First-principles data

antimony trisulfide in C2/m, Mn atom occupying a Sb lattice site, Wyckoff 4i, at 0.25 0 0.68 in direct coordinates; HSE06; (0/-1) thermodynamic transition level above the valence band edge: 0.17 eV; (0/-1) thermodynamic transition level below the conduction band edge: 1.59 eV; (-1/-3) thermodynamic transition level above the valence band edge: 1.64 eV; (-1/-3) thermodynamic transition level below the conduction band edge: 0.12 eV
Sc4Mg3In in R-3m; r2SCAN; dip position in the reflection spectrum: 570 nm; dip reflectance: 53 %
wolframite-type magnesium molybdate, under 6 GPa pressure; r2SCAN; minimum optical phonon frequency ω_min at the Γ point (imaginary modes negative): 125.5 cm^-1; average high-frequency dielectric constant: 4.562; long-wavelength index of refraction (isotropic average): 2.136; vs experimental value: MgMoO4 (C2/m) at ambient pressure: refractive index = 1.84 (powder, at 589 nm, greatest principal value, grain immersion in white light)
MgHfRh2 in P4/mmm; r2SCAN; imaginary part of the dielectric constant due to interband transitions at 0.5 eV: 25; imaginary part of the dielectric constant due to interband transitions at 0.75 eV: 59; imaginary part of the dielectric constant due to interband transitions at 1 eV: 61; imaginary part of the dielectric constant due to interband transitions at 1.25 eV: 38; imaginary part of the dielectric constant due to interband transitions at 1.5 eV: 28; imaginary part of the dielectric constant due to interband transitions at 2 eV: 19